Simulation summary

Compound & Space group & System & Theory & Remark & Result & measured \\
\hline
vanadium pentasulfide (V$_2$S$_5$) & C2/m & wavelength: 633, thickness: 200 & GGA-PBEsol & - & smallest eigenvalue of the plasma frequency tensor 1.24 eV; principal plasma energy ratio ħω_p,mid/ħω_p,max 0.66; reflectivity at 633 nm 40 %; Q$_{LSP}$ (−ε′/ε″) at 633 nm 0.00; CIELAB lightness 69; a* value 0.00 & - \\
platinum(II) oxide (PtO) & P4$_2$/mmc & - & r²SCAN & - & volume 12.9 Å³ per atom & volume 12.34 Å³/atom (diffraction) \\
F$_6$HgK$_2$Ni & Fm-3m & - & r²SCAN & - & calculated bandgap 1.79 eV & - \\
TeSe2 & P-3m1 & - & HSE06 with spin-orbit coupling & - & difference between the direct and fundamental band gaps (HSE06+SOC) 0.00 eV; HSE06 band gap reduction due to spin-orbit coupling 0.19 eV & - \\
C$_2$CoTa$_2$ & Immm & - & r²SCAN & - & density ρ 14.11 g/cc; energy above the convex hull of competing phases 519 meV atom⁻¹; cohesion energy 7.20 eV atom⁻¹; DOS(E$_F$) 0.64 per eV per atom & - \\
ordered Ba$_{0.8}$Sr$_{0.2}$ & I4/m & - & PET-MAD-S 1.6 (machine-learned potential) & without LO-TO splitting & highest phonon wavenumber at q = 0 (without LO–TO splitting) 79 cm^-1 & - \\
CrVO4-type TiPO4 & Cmcm & - & r2SCAN+rVV10 & - & maximum local magnetic moment 0.65 μB; net magnetization 0.00 T & - \\
belloite (ClCuHO) & - & - & r2SCAN+rVV10 & - & density ρ 3.85 g/cc; energy above the convex hull of competing phases -8 meV atom⁻¹; cohesion energy 3.58 eV atom⁻¹ & ClCuHO (hexagonal): density 3.78 g/cm³ \\
C40 tantalum disilicide & P6$_2$22 & - & PET-OMAD-S (machine-learned potential) & - & compression modulus 179 GPa & bulk modulus 192.5 GPa (295 K, resonant ultrasound spectroscopy) \\
β-indium monoselenide & P6$_3$/mmc & 2D slab, 1L & MACE-MPA-0+D3(BJ) (machine-learned potential) & - & cleavage energy 0.29 J/m^2 & - \\
α-titanium trichloride & R-3 & - & PBE+D3(BJ) & - & DOS within ~0.2 eV of E$_F$ 0.666 states/eV per atom; spin polarization near the Fermi level 99.98 %; largest single-site spin moment (m$_{max}$) 0.834 μB & - \\
HgF & I4/mmm & - & r²SCAN & - & E$_{form}$ -1.36 eV atom⁻¹ & formation enthalpy -485 kJ/mol for Hg2F2 (298 K) \\
δ-magnesium borohydride & - & - & AFQMC on cohesion (with the RPA's size correction) & - & auxiliary-field QMC cohesive energy E$_{coh}$ 3.17 eV atom⁻¹; proportion of the cohesion energy arising from correlation effects 22 % & - \\
Co$_2$CsO$_8$P$_2$ & I222 & - & r²SCAN & - & total magnetic moment per atom 0.00 μB/atom & - \\
Be$_7$N$_6$Si & Pm & - & GGA-PBE & - & E$_{form}$ -1.05 eV atom⁻¹ & - \\
RbIBrCl & Cm & - & r2SCAN+rVV10 & - & total magnetic moment per atom 0.00 μB/atom & - \\